First-principles data

Ba$_2$SbBr [Fm$\bar{3}$m, no. 225] by HSEsol -> E$_f$ -1.68 eV per atom
YP2O6F [I212121] by DFT-r2SCAN -> mean atomic volume 13.6 A^3/atom
InGa2Sb2As [P3m1], (11-20) surface, 6.5 Å film by DFT-PBE (remark: doubtful: it includes the strain energy of another functional's geometry) -> surface formation energy 0.40 J m⁻²
WVC$_2$ [P$\bar{3}$m1, no. 164] by DFT-PBEsol -> mean atomic volume 9.8 A^3/atom
A15 V3Au [Pm-3n] by DFT (LDA) -> mean atomic volume 13.5 A^3/atom; vs experimental value: V3Au (Pm-3m): volume 15.57 Å³/atom (diffraction)
LaHI$_2$ [R3m, no. 160] by r2SCAN+rVV10 -> mean atomic volume 30.0 A^3/atom
CaCdI$_4$ [P2/m, no. 10], 2D sheet, 2 layers by PET-MAD-S 1.6+D3(BJ) (machine-learned potential) -> cleavage energy 0.20 J m⁻²
In$_2$GaP$_2$Bi [P3m1, no. 156] by r2SCAN+D3(BJ) -> DOS within ~0.2 eV of E$_F$ 0.023 states/eV per atom
AlB2-type YB$_2$ [P6/mmm, no. 191], +0.75% biaxial strain in the (10-10) plane by DFT-PBEsol -> lowest Γ-point phonon frequency excluding acoustic modes (imaginary reported as negative) 348.0 1/cm, electron-phonon coupling constant λ 0.386, electronic mean free path at T = 300 K 9.698 nm
ZnICl [P3$_1$, no. 144] by DFT-HSE06 -> calculated band gap 4.35 eV
Sn$_5$Si [P$\bar{3}$m1, no. 164] by SCAN -> calculated HOMO-LUMO gap 0.097 eV
ScInN$_2$ [P$\bar{4}$m2, no. 115], +1% biaxial strain in the (001) plane by DFT-PBE -> calculated band gap 1.22 eV
Ba$_2$Ce$_2$O$_5$ [Pbam, no. 55] by r2SCAN+U -> calculated density 5.92 g/cc, signed distance to the hull of all other phases (positive above) 61 meV atom⁻¹
PbPtF$_6$ [R$\bar{3}$m, no. 166] by DFT-r2SCAN -> calculated density 7.87 g/cc, signed distance to the hull of all other phases (positive above) 9 meV atom⁻¹, energy of cohesion 3.71 eV per atom; vs experimental value: density 7.98 g/cm³ (BaGeF6 type, powder)
In(OH)$_3$ [R3c, no. 161] by r2SCAN+rVV10 -> calculated density 4.34 g/cc, signed distance to the hull of all other phases (positive above) 43 meV atom⁻¹, energy of cohesion 3.97 eV per atom; vs experimental value: In(OH)3 (Im-3): density 4.4 g/cm³
Nb$_2$CAs MAX phase by PBE+SOC -> DOS within ~0.2 eV of E$_F$ 0.362 states/eV per atom